First-principles data

PBE0@PBE run on MgB2SnO6 in No. 148 finished: calculated direct band gap = 6.592 eV
r2SCAN+rVV10 run on NiFe2TiO6 in No. 148 finished: density ρ = 5.26 g/cm³, decomposition energy ΔE_d (compound minus competing phases) = 17 meV atom⁻¹, cohesive energy E_c = 5.81 eV/atom
DFT-PBE run on NaBiSe2 in Fd-3m finished: a = 12.07 Å, density ρ = 5.889 g/cm³, average nearest-neighbor distance ⟨d_NN⟩ = 2.999 Å, shortest interatomic distance = 2.980 Å [measured: NaBiSe2 (NaCl type, disordered cations, Fm-3m): density 6.4 g/cm³ (powder, pycnometer)]
PBE+D3(BJ) run on PtS2, 2D form, bilayer, one layer rotated by 180°, S directly above S finished: binding energy per unit area between the two layers = 0.261 J m⁻²
HSE06@PBE run on AlBNP in P3m1, +1% uniaxial strain along [11-20], other dimensions held finished: calculated band gap = 2.09 eV
DFT (LDA) run on Ag3Sn in No. 164 finished: mean density of states in a window of roughly ±0.2 eV centred on E_F = 0.286 states/eV per atom, average electron speed at the Fermi level = 11.37 10⁵ m/s
DFT-PBEsol run on BAl2P2As in No. 119 (remark: without LO-TO splitting) finished: top zone-centre optical mode = 629 1/cm
DFT-r2SCAN run on Sr3Ca3P2Cl6 in No. 199 finished: density ρ = 2.72 g/cm³, decomposition energy ΔE_d (compound minus competing phases) = 14 meV atom⁻¹, cohesive energy E_c = 4.20 eV/atom
PBEsol, quasi-harmonic to first order run on NdRu2B2 in No. 70 finished: direction-averaged linear CTE at 300 K from PBEsol = 5.0 ppm/K, average linear thermal expansion coefficient from 300 to 1000 K calculated with PBEsol = 6.0 ppm/K, average Grüneisen parameter at 300 K (PBEsol) = 1.17, (∂P/∂T)_V at 300 K from PBEsol = 2.75 MPa/K
DFT-r2SCAN run on Nb2FeH2 in No. 139 finished: degree of current spin polarization (negative when minority-spin dominated) = 0.0 %, smallest unscreened plasma frequency for any polarisation direction = 3.17 eV, plasma frequency maximized over polarization directions = 3.74 eV, resistivity scaling figure of merit ρ_0 × λ = 14.1 10⁻¹⁶ Ω m², best-axis resistivity scaling figure of merit ρ_0 × λ = 13.1 10⁻¹⁶ Ω m², resistivity scaling figure of merit ρ_0 × λ (worst axis) = 16.8 10⁻¹⁶ Ω m²
PET-OMat-S (machine-learned potential) run on InGaAl2P4 in No. 160, substitutional Pb impurity at the Al site (site 1 of 2), 1-in-8 replacement finished: substitution energy = 2.15 eV
DFT-r2SCAN run on La2CuNiO5 in C2/m finished: calculated band gap = 0.65 eV
DFT-PBEsol run on GaAl2PAs2 in No. 156, under 6 GPa finished: ε(0) = 11.5
a calculation of effective masses (r2SCAN on HSE06's structure, without spin-orbit coupling) run on Mg2ZnO3 in I4/mmm finished: lowest hole effective mass in any crystal direction = 0.59 mₑ, vertical energy spacing from the valence band edge to the next band below = 0.66 eV, minimum CB to CB+1 separation ΔE_min around the CBM = 4.46 eV, minimum splitting between the top two valence bands near the VBM = 0.46 eV
the learned potential PET-MAD, at its own relaxed structure and not DFT's run on Bi2Hf4N3 in No. 186 finished: mean atomic volume of the MLFF-optimized structure = 17.25 Å3/atom, MLIP formation energy (MLIP-relaxed structures) = -1.291 eV/atom, formation energy with respect to competing phases, with relaxations and energies from the same ML interatomic potential = 23 meV atom⁻¹
r2SCAN+rVV10 run on RbSbS2 in No. 2 finished: density ρ = 3.85 g/cm³, decomposition energy ΔE_d (compound minus competing phases) = -29 meV atom⁻¹, cohesive energy E_c = 3.32 eV/atom
DFT-HSE06 run on Zn(IO3)2 in P21 finished: calculated band gap = 4.75 eV [measured: optical gap 3.9 eV (at room temperature, by optical absorption)]
PET-OMat-S+D3(BJ) (machine-learned potential) run on OsSe2 in Pnnm finished: orientation-averaged phonon thermal conductivity at 300 K = 31.14 W/(m·K), κ_l,avg (300 K, no isotope scattering) = 33.60 W/(m·K)
DFT-r2SCAN run on Ti2NbMo in No. 225 finished: density ρ = 7.18 g/cm³, cohesive energy E_c = 5.29 eV/atom, D(E_F) = 1.911 per eV per atom
DFT-r2SCAN run on Ba4ZrV3O12 in No. 99 finished: density ρ = 6.21 g/cm³, decomposition energy ΔE_d (compound minus competing phases) = 65 meV atom⁻¹, cohesive energy E_c = 6.21 eV/atom, D(E_F) = 0.18 per eV per atom
DFT-HSE06 run on Cs4BiNbCl12 in No. 164 finished: calculated band gap = 1.63 eV
PET-OMAD-S (machine-learned potential) run on ordered Cd0.5Zn0.5Te in No. 160 finished: elastic constant C44 = 16.10 GPa, ν_VRH = 0.311, longitudinal sound speed in the polycrystalline material = 3.385 km/s, transverse sound velocity v_t of the polycrystalline aggregate = 1.771 km/s, Debye temperature from elastic constants = 187.6 K
rSCAN run on rock-salt TaC in Fm-3m (remark: doubtful) finished: mean density of states in a window of roughly ±0.4 eV centred on E_F = 0.287 states/eV per atom
DFT-r2SCAN run on LiMgSbO4 in No. 12 finished: calculated direct gap E_g^dir = 3.02 eV